PtTe2 (platinum ditelluride) (P-3m1) / PET-OMAD-S (machine-learned potential) / volume 24.5 Å³/atom; vs experiment: volume = 24.43 Å³/atom (diffraction)
C10H13ClN6O3 (P-1) / r²SCAN+rVV10 / Vzz at the Cl nucleus -2.04 ×10²¹ V/m² / EFG asymmetry parameter η at the Cl site 0.87 / modulus of the chlorine nuclear quadrupole coupling e²Qq/h 4.03 MHz / position of the highest-frequency peak in the chlorine NQR spectrum 2.25 MHz
Sr2CoScO6 (C2/m) / r²SCAN+U / average Bader charge of Sr 1.63 e / average Bader charge of Co 1.78 e / average Bader charge of Sc 2.05 e / average Bader charge of O -1.18 e
costibite CoSbS (Pmn21) / r2SCAN / cobalt 3d occupation number per atom 7.9 / occupied Co 3d band center relative to the Fermi level -2.11 eV / antimony 5s occupation number per atom 1.7 / occupied Sb 5s band center relative to the Fermi level -9.79 eV / antimony 5p occupation number per atom 3.1 / occupied Sb 5p band center relative to the Fermi level -4.05 eV
ReFeF7 (Pmmm) / r²SCAN+U+rVV10 / ΔEf -2.24 eV per atom
Nb5RaO8 (P4/m) / r2SCAN / unscreened plasma energy of the conduction electrons 2.27 eV / lowest principal unscreened plasma frequency 2.03 eV / lowest plasmon energy 2.97 eV / interband absorption edge 0.63 eV / photon-energy span of the clear window above the plasmon 0.00 eV / absorptance averaged over the solar spectrum in the opaque limit 66 %
LaYS3 (lanthanum yttrium sulfide) (P2_1/m) / r2SCAN / Froehlich coupling parameter of the electron polaron 1.42 / binding energy of the electron polaron 49 meV / polaron mass for electrons 0.64 m₀ / hole Fröhlich coupling constant 1.66 / binding energy E_pol of a hole polaron 59 meV / m* (hole polaron) 0.91 m₀
V2SiC (P63/mmc) / r2SCAN / r2SCAN square-wire resistivity ρ (w = 8 nm, T = 300 K, any SOC correction included) 41.8 μΩ·cm / τ_Drude (300 K, r2SCAN, SOC-corrected where applicable) 18.3 fs / ρph(77 K) from Ziman's formula (r2SCAN, with any SOC correction) 1.51 μΩ·cm / bare plasma frequency from the r2SCAN functional, after any correction for spin-orbit effects 3.47 eV / r2SCAN phonon-limited temperature coefficient of resistivity α at room temperature with any correction for spin-orbit coupling 0.466 % per K / maximum-to-minimum directional resistivity ratio from r2SCAN with any spin-orbit coupling correction 1.10